Calculated properties

compound & symmetry & system & experimental value & theory & remark & result \\
\hline
monoclinic AlGeP & Cm & - & - & r2SCAN & doubtful & static dielectric constant 11 \\
LaRhGeSi & P21/m & - & - & r2SCAN & - & imaginary dielectric function ε$_2$ (interband only) at 3 eV 14; imaginary dielectric function ε$_2$ (interband only) at 5 eV 8.3 \\
hexagonal Sn$_2$In$_3$IrCa$_3$ & P-62m & (11-20) surface, terminated by In over 2 Ca & - & r2SCAN & - & electron work function 2.9 eV \\
CeSi & Pnma & - & saturation moment per atom = 0.875 μB (orthorhombic FeB-type, single crystal) & r2SCAN & the magnetic order is undecided & largest local moment 1.09 μ_B; μ_0M_s 0.35 T; absolute value of the spin polarization at E$_F$ 16 %; lowest energy among non-FM spin configurations, referenced to FM -2 meV per magnetic atom \\
orthorhombic SnAlMn & Pnma & +0.8% (001) biaxial strain & - & r2SCAN & - & minimum optical phonon frequency ω$_{min}$ at the Γ point (imaginary modes negative) 98.44 1/cm \\
monoclinic YBSe$_3$ & P2$_1$/c & - & - & r2SCAN & - & distance between the nearest boron and selenium atoms 1.94 Å; distance between the nearest yttrium and selenium atoms 2.88 Å \\
monoclinic Ti$_2$CrNa$_3$Te$_6$ & C2/m & - & - & r²SCAN+rVV10 & - & ΔE$_{hull}$ 17 meV atom⁻¹; atomization energy per atom 3.55 eV per atom; volumetric mass density 5.13 g/cm³ \\
hexagonal Sn$_2$RuY$_6$ & P-62m & - & - & r2SCAN & - & average Y Bader charge 1.38 e; average Ru Bader charge -3.52 e; average Sn Bader charge -2.38 e \\